We ran PBEsol+DMFT at 600 K with a fixed double counting, paramagnetic on C4 Mn1 Y3 (Immm, No. 71) (double counting: fixed, bands: pbesol, kelvin: 600) and found that its paramagnet's gap by DMFT is 0.0 eV, its paramagnet's largest lasting local moment along one axis by DMFT is 2.37 μB and its largest instantaneous local moment along one axis by DMFT is 2.88 μB.
In the lab, ZrO2 (P21/c) shows a bulk modulus of 159 GPa (powder, 298 K, synchrotron X-ray diffraction under hydrostatic pressure). When anatase-type ZrO2 (I41/amd) is calculated with r2SCAN, Reuss's bound at 300 K, the Reuss bulk modulus at 300 K by r2SCAN is 181.1 GPa.
We ran r2SCAN+rVV10 with HSE06 band edges on a lithium vacancy defect (Vac_Li) in Cl6 Cs2 Li1 Sc1 (R-3m, No. 166) (remark: further charges may be stable) and found that its emission width at 300 K (electron capture at charge 0) is 0.72 eV.
When monoclinic Cu2SiS3 (Cc) is calculated with DFT-r2SCAN, the nearest neighbours (Si–S) is 2.10 Å and the nearest neighbours (Cu–S) is 2.26 Å.